Formula & Space group & System & Theory & Remark & Result & measured \\
\hline
monoclinic NiRhO$_{4}$ & P2/m & - & r2SCAN+U & - & states at the Fermi level per eV per atom of its element (Ni 3d) 0.34; states at the Fermi level per eV per atom of its element (Rh 4d) 0.73; states at the Fermi level per eV per atom of its element (O 2p) 0.39 & - \\
tetragonal K$_{3}$AsO$_{4}$ & I$\bar{4}$2m & - & r2SCAN & - & volume 18.6 Å³/atom & K3AsO4 (Cccm): volume 15.93 Å³/atom (diffraction) \\
monoclinic ThSe$_{3}$ (thorium triselenide) & P2$_{1}$/m & absolute temperature 300 K & r2SCAN+rVV10 & - & lattice thermal conductivity 2.9 W/(m K); isotopically pure lattice thermal conductivity 2.9 W/(m K); lattice thermal conductivity in 100 nm grains 1.9 W/(m K); lattice thermal diffusivity 2.1 mm²/s; isochoric heat capacity 1.37 MJ/(m³ K); heat capacity weighted anharmonic linewidth percent of frequency 1.4 & - \\
orthorhombic CrIrO$_{4}$ & Cmmm & - & r2SCAN+U & - & wavelength (dip in reflectance) 510 nm; reflectance (dip in reflectance) 16 % & - \\
orthorhombic Ac(CN$_{2}$)F & Cmcm & - & r2SCAN & - & volume 14.5 Å³/atom & - \\
cubic Pr$_{3}$Sn & Pm$\bar{3}$m & - & r2SCAN & - & plasma frequency 4.21 eV; rms Fermi velocity 4.17 ×10⁵ m/s; resistivity times mean free path 12.2 ×10⁻¹⁶ Ω m² & - \\
rhombohedral Nb$_{2}$W$_{3}$Mo$_{2}$ & R$\bar{3}$m & - & r2SCAN & - & resistivity rise at 300 K 0.38 % per K; resistivity at 77 K 0.65 μΩ cm; resistivity of 8nm wire along best of three axes at 300 K 16 μΩ cm; current weighted mean free path at 300 K 19 nm; Drude lifetime at 300 K 20 fs; electronic thermal conductivity by Wiedemann Franz at 300 K 130 W/(m K) & - \\
cubic GaAl$_{3}$N$_{4}$ & P$\bar{4}$3m & N$_{\mathrm{i}}$ defect & r2SCAN with HSE06 band edges & further charges may be stable & transition level below conduction band (+3/+2) 4.57 eV; transition level above valence band (+2/+1) 0.69 eV; transition level below conduction band (+2/+1) 3.94 eV; transition level above valence band (+1/0) 2.33 eV; transition level below conduction band (+1/0) 2.30 eV & - \\
beta-tin selenide & - & - & HSE06 & - & electronic permittivity 20.3; refractive index 4.51; birefringence 1.324; reflectance below the gap 0.406; electronic polarisability 10.9 Å³ per formula unit & SnSe (Pnma): electronic permittivity 18 (single crystal, along b, 295 K, far-infrared reflectance), refractive index 3.8 (at 589 nm) \\
rhombohedral Ho$_{6}$WO$_{12}$ & R$\bar{3}$ & absolute temperature 300 K & r2SCAN & - & lattice thermal conductivity 4.2 W/(m K); isotopically pure lattice thermal conductivity 4.2 W/(m K); lattice thermal conductivity in 100 nm grains 2.8 W/(m K); lattice thermal diffusivity 1.7 mm²/s; isochoric heat capacity 2.48 MJ/(m³ K); heat capacity weighted anharmonic linewidth percent of frequency 2.4 & - \\
tetragonal Pd$_{5}$Sn$_{7}$ & I4mm & - & PET-OMat-S (machine-learned potential) & - & formation energy -0.42 eV/atom & - \\
stannite copper cadmium germanium sulfide & - & - & r2SCAN & - & band gap's slope at 300 K (by thermal expansion) -0.09 meV/K; band gap's zero point shift (by thermal expansion) -27 meV; band gap's shift at 300 K (by thermal expansion) -40 meV & - \\
(H3O)LiSO4 & Pna21 & - & r2SCAN & - & elastic constant (C44) 16.1 GPa; elastic constant (C55) 16.5 GPa; elastic constant (C66) 19.8 GPa & - \\
rhombohedral Ba$_{4}$NiRe$_{2}$O$_{12}$ & R$\bar{3}$m & - & r2SCAN+U & - & energy above hull 0.0 meV/atom; density 7.48 g/cm³; formation energy with spin-orbit coupling -2.553 eV/atom & - \\
monoclinic Ti$_{2}$Ir$_{2}$BiAs & Pm & Sn$_{\mathrm{As}}$ defect, Wyckoff position 1b at (0.62, 0.5, 0.39) & HSE06 & - & transition level above valence band (0/-1) 0.01 eV; transition level below conduction band (0/-1) 1.23 eV & - \\
CoRhBi & F-43m & - & r2SCAN+rVV10 & - & formation energy 0.32 eV/atom & - \\
tetragonal ZnCoON & P4/nmm & - & r2SCAN & - & field gradient Vzz (Zn) 6.19 ×10²¹ V/m²; field gradient's asymmetry (Zn) 0.06; quadrupole coupling size (Zn) 18.2 MHz; highest NQR line (Zn) 5.47 MHz; field gradient Vzz (Co) 13.2 ×10²¹ V/m²; field gradient's asymmetry (Co) 0.10 & - \\
rhombohedral Ba$_{3}$BiO$_{6}$ & R$\bar{3}$ & - & HSE06 & - & calculated least direct gap 0.41 eV & - \\
tetragonal TaMoN & P4/nmm & - & optB88-vdW & doubtful: it includes the strain energy of another functional's geometry & formation energy -1.04 eV/atom & - \\
lanthanum zirconate pyrochlore & - & C$_{\mathrm{O}}$ defect (next to 4 La), 1 of 28 replaced & HSE06 & - & net spin moment of the cell 2 μB; largest spin moment on one atom 1.304 μB & - \\
monoclinic Rb$_{2}$CaSnO$_{4}$ & P2/m & - & MACE-MPA-0+D3(BJ) (machine-learned potential) & - & formation energy -2.13 eV/atom & - \\
Ca2Al2SiO7 & P-421m & - & r2SCAN & - & electrons per atom (filled shells, Al 3p) 0.7; band centre from the valence band top (filled shells, Al 3p) -3.22 eV; electrons per atom (filled shells, Si 3p) 0.9; band centre from the valence band top (filled shells, Si 3p) -4.60 eV; electrons per atom (filled shells, O 2p) 5.2; band centre from the valence band top (filled shells, O 2p) -2.29 eV & - \\
orthorhombic LaYNiIr & Amm2 & - & r2SCAN & - & resistivity times mean free path along worst axis 17.9 ×10⁻¹⁶ Ω m² & - \\
tetragonal MgCuZn & I4mm & - & PBEsol & - & resistivity times mean free path, ρλ (mean over directions) 9.743 10⁻¹⁶ Ω m²; resistivity times mean free path, ρλ (in the basal plane) 9.339 10⁻¹⁶ Ω m²; resistivity times mean free path, ρλ (along c) 10.67 10⁻¹⁶ Ω m²; Poisson's ratio (Hill average) 0.276; longitudinal speed of sound in a polycrystal 4.832 km/s; transverse speed of sound in a polycrystal 2.690 km/s & - \\